Simulation summary

NiRh3 (space group I4/mmm) was studied in r2SCAN + spin-orbit coupling, where its mL(Ni) with spins along the c direction equals 0.060 Bohr magnetons and its nickel orbital moment m_orb for S ∥ a equals 0.056 Bohr magnetons.
Ba4Au3 (space group C2/m) was studied in DFT-r2SCAN, where its optical absorption per unit volume of a small spherical particle in water between 400 and 700 nm equals 55 μm²/μm³ and its optical absorption per unit volume of a small spherical particle in water between 700 and 1350 nm equals 7.2 μm²/μm³.
SrSn₃Se₄ (space group Pm) was studied in HSE06 + spin-orbit coupling, where its intrinsic electrical conductivity in the most conductive direction divided by the relaxation time at 600 K equals 0.0020 ×10¹⁸ per Ω m s, its intrinsic electrical conductivity in the most conductive direction divided by the relaxation time at 900 K equals 0.058 ×10¹⁸ per Ω m s, its relaxation-time-normalized conductivity at 600 K (undoped, second-highest principal value) equals 0.0015 ×10¹⁸ per Ω m s, its relaxation-time-normalized conductivity at 900 K (undoped, second-highest principal value) equals 0.040 ×10¹⁸ per Ω m s, its undoped σ/τ along the least conducting axis at 600 K equals 0.00044 ×10¹⁸ per Ω m s and its undoped σ/τ along the least conducting axis at 900 K equals 0.012 ×10¹⁸ per Ω m s.
AcCoPaO₅ (space group C2/c) was studied in DFT-HSE06, where its computed smallest direct gap equals 4.11 eV and its computed band gap with SOC equals 4.02 eV.
Within DFT-r2SCAN, Mg₃Cu₅ (space group Cmmm) is found to have a wavelength at the reflectance minimum of 580 nm and a reflectivity at the dip wavelength of 60 %.
SiOF₂ (space group Pbcm) was studied in r2SCAN+rVV10, where its distance to the convex hull equals 11 meV atom⁻¹, its cohesive energy Ec equals 5.64 eV per atom and its ρ equals 2.63 g/cm³.
Experimentally, MgWO4 (P2/c) has a refractive index of 2.016 (at 1064 nm, middle principal value, prisms). wolframite-type MgWO4 (space group P2/c) was studied in HSE06+BSE, where its Eb^exc of the direct-exciton ground state equals 1.281 eV, its spectral position of the lowest-energy bright exciton equals 3.910 eV and its index of refraction at 589 nm (excitons included) equals 2.150.
Within DFT-r2SCAN, Zn₄SiS₆ (space group Cc) (remark: without LO-TO splitting) is found to have a highest-frequency Γ mode without LO–TO splitting of 601 cm-1.
Within DFT-r2SCAN, AgCu2TaS4 (space group I-42m) is found to have a mean Bader basin volume V_Bader of Ag of 20.6 Å3, a mean Bader basin volume V_Bader of Cu of 13.7 Å3, a mean Bader basin volume V_Bader of Ta of 15.0 Å3 and a mean Bader basin volume V_Bader of S of 24.5 Å3.
Within r2SCAN+rVV10, SnPb₂SiO₈ (space group Immm) is found to have a volume of 11.9 Å^3/atom.
Within DFT-HSE06, Y₅Ru₂O₁₂ (space group C2/m) is found to have a computed Eg of 2.25 eV.
BaIrRhO6 (space group P312) was studied in HISS+SOC (remark: doubtful), where its computed direct gap Eg,dir equals 0.496 eV.
C₁₄H₁₄BrNO₅ (space group P2₁) was studied in r2SCAN+rVV10 with HSE06 band edges, where its n-type doping limit below the CBM equals 4.16 eV.
Within DFT-r2SCAN, Sr₂MgAg₂ (space group P4/mbm) is found to have an Ag–Ag nearest-neighbor distance of 2.85 angstrom, a nearest-neighbour Mg–Ag distance of 3.22 angstrom and a nearest-neighbour Sr–Ag distance of 3.22 angstrom.
Within r2SCAN+rVV10, Sc₄PI₅ (space group C2/m) is found to have a real dielectric function ε1(633 nm) of 1.0 and an imaginary part of the dielectric constant at a wavelength of 633 nm of 6.3.
Within r2SCAN+U, beta-quartz-type FePO₄ is found to have an average spin moment ms per Fe site including the moments it induces of 5 Bohr magnetons.
Experiment gives GeV4S8 (F-43m) a density of 3.932 g/cm³ (cubic, calculated from X-ray cell). cubic GeV₄S₈ was studied in DFT-r2SCAN, where its distance to the convex hull equals 4 meV atom⁻¹, its cohesive energy Ec equals 4.59 eV per atom and its ρ equals 3.77 g/cm³.
Cs₂KGdI₆ (space group Fm3̄m) was studied in r2SCAN+rVV10, where its 5p orbital population per Cs atom (occupied states) equals 6.0, its centroid of the occupied Cs 5p PDOS (E_VBM = 0) equals -7.62 eV, its 3p orbital population per K atom (occupied states) equals 6.0, its centroid of the occupied K 3p PDOS (E_VBM = 0) equals -12.55 eV, its 5d orbital population per Gd atom (occupied states) equals 1.8 and its 4f orbital population per Gd atom (occupied states) equals 7.1.
Rb₂NbS₃ (space group P1̄) was studied in r2SCAN+rVV10, where its distance to the convex hull equals 31 meV atom⁻¹, its cohesive energy Ec equals 4.36 eV per atom and its ρ equals 3.17 g/cm³.
Within DFT-HSE06, Be-for-Ga substitution at the Pd/GaAs interface, Pd(001) on GaAs(001) (sheet concentration of 1.56×10¹⁴ atoms/cm²) (remark: a nearly equal site gives another shift; a lone dopant may differ; an idealized interface; the same calculation in r2SCAN failed its lab check on Si and Ge) is found to have a relative energy (Ga site in bulk-like GaAs vs. main interface site) of 0.62 eV, a solute energy measured from the principal interface site (substitutional for Ga, third GaAs atomic plane) of 0.06 eV and a total energy with the impurity replacing Ga in the first atomic layer of GaAs minus that with it at the main interface site of 0.00 eV.
Within DFT-r2SCAN, Zr₄InSnC₂ (space group P6̄m2) is found to have a computed Eg of 0.00 eV.
Within r2SCAN with HSE06 band edges, Cu_La in LaCuS₂ (space group P2₁/c) (at the defect's most favorable μ limit) is found to have a formation energy (charge -1, Fermi level at VBM) of 2.11 eV, a formation energy (charge -2, Fermi level at VBM) of 3.12 eV and a formation energy (charge -4, Fermi level at VBM) of 8.05 eV.
KSr₂PuO₆ (space group P2₁/c) was studied in r2SCAN shifted to the HSE06 gap, where its principal index of refraction at λ = 589 nm with vibration direction 5° from c equals 2.06, its refractive index for 589 nm light polarised parallel to the b-axis equals 2.07 and its refractive index (589 nm, nearly ⊥ bc plane) equals 2.09.
AgZnScF₆ (space group P3̄1c) was studied in DFT-r2SCAN, where its electric field gradient Vzz at Sc equals 1.98 ×10²¹ V/m², its EFG asymmetry parameter η at the Sc site equals 0.00, its magnitude of CQ(Sc) equals 10.6 MHz, its frequency of the uppermost Sc NQR line equals 2.26 MHz, its electric field gradient Vzz at F equals -4.63 ×10²¹ V/m² and its EFG asymmetry parameter η at the F site equals 0.61.